Computed values

Within PBEsol, WIrNi4 (No. 216) ((001) biaxial strain, ε = -1.5%) is found to have a DOS within ~0.2 eV of EF of 1.030 states/eV per atom, an E_strained − E_unstrained of 8.860 meV atom⁻¹ and a mean in-plane stress σ∥ (positive = tensile) of -8.269 GPa.
Rh6Ga5Al (Immm) was studied in r²SCAN, where its Rh 4d PDOS at EF (states/eV/Rh atom) equals 0.39, its Ga 4s PDOS at EF (states/eV/Ga atom) equals 0.041, its Ga 4p PDOS at EF (states/eV/Ga atom) equals 0.16 and its Al 3p PDOS at EF (states/eV/Al atom) equals 0.14.
Cu2ZnSnS4 (No. 82) ((001) biaxial strain, ε = +1.2%) was studied in PET-OMat-S (machine-learned potential), where its mean atomic volume equals 21 Å3/atom. Experimentally, unstrained Cu2ZnSnS4 (I-4) has a volume of 20.02 Å³/atom (293 K, diffraction).
Within r²SCAN, Hf6Zr3O (No. 36) is found to have a worst-axis ρ0λ of 41.1 ×10⁻¹⁶ Ω m².
LaSeF (No. 187) (at T = 300 K) was studied in r²SCAN, where its lattice thermal conductivity κL in the a direction equals 7.5 W m-1 K-1, its lattice contribution to the b-axis thermal conductivity equals 7.5 W m-1 K-1 and its κL along c equals 6.8 W m-1 K-1.
Within revPBE+D3, CoCr2O4 spinel (remark: D3 may have made this false) is found to have a formation energy of -1.6 eV atom⁻¹. Experimentally, CoCr2O4 (Fd-3m) has a formation enthalpy of -1432.2 kJ/mol, or -2.1205 eV/atom (spinel, 298 K).
Within r²SCAN, C14 Laves phase TaFe2 is found to have a calculated E_gap of 0.0 eV. Experiment gives it a band gap of 0 eV (metallic, no gap).
Y3Cu4 (No. 71) was studied in r²SCAN, where its mean atomic volume equals 20 Å3/atom.
Within r²SCAN+rVV10, RbNaThBr6 (No. 163) is found to have a ΔE_hull of 39 meV atom⁻¹, a cohesive energy of 3.84 eV atom⁻¹, a D_calc of 3.94 g/cm^3 and a ΔHf (incl. SOC) of -1.928 eV atom⁻¹.
Within r²SCAN+U, NiSO4 (Pmn21) (at 600 K) is found to have a median phonon mean free path for heat conduction of 12 nm, a thermal-conductivity-weighted median phonon group velocity of 3.4 km s⁻¹ and a median phonon lifetime (heat-carrying modes) of 3.4 ps.
AuInTe2 (No. 121) was studied in r²SCAN+SOC, where its Sa (undoped, 900 K) equals -380 μV K⁻¹ and its intrinsic c-axis thermopower at 900 K equals -464 μV K⁻¹.
Within r²SCAN, KMnP (P4/nmm) is found to have a phonon free energy Fph(50 K) of 33 meV atom⁻¹, a phonon free energy Fph(100 K) of 29 meV atom⁻¹, a phonon free energy Fph(200 K) of 12 meV atom⁻¹, a phonon free energy Fph(298 K) of -16 meV atom⁻¹, a phonon free energy Fph(600 K) of -145 meV atom⁻¹ and a phonon free energy Fph(1000 K) of -375 meV atom⁻¹.
ordered LaIr2Sb1.5As0.5 (No. 115) was studied in r²SCAN, where its L* value equals 73, its colour parameter a* equals 2, its b* equals 2 and its metric chroma C*ab equals 3.
amorphous Co74P21Ga5 was studied in r²SCAN (remark: a learned potential made the glass), where its material density equals 8.03 g/cm^3.
Within r²SCAN, Sc2CSe (No. 166) is found to have an EFG tensor eigenvalue Vzz for Sc of 0.65 ×10²¹ V/m², an EFG asymmetry parameter η at the Sc site of 0.00, a Sc quadrupolar coupling constant CQ (absolute value) of 3.45 MHz, a maximum scandium nuclear quadrupole resonance (NQR) frequency of 0.739 MHz, an EFG tensor eigenvalue Vzz for C of 0.14 ×10²¹ V/m² and an EFG asymmetry parameter η at the C site of 0.00.
The point defect Be_B in MgCoBO4 (No. 62) was studied in HSE06, where its (−/0) acceptor level above the valence band equals 1.38 eV and its (−/0) acceptor level below the conduction band equals 3.02 eV.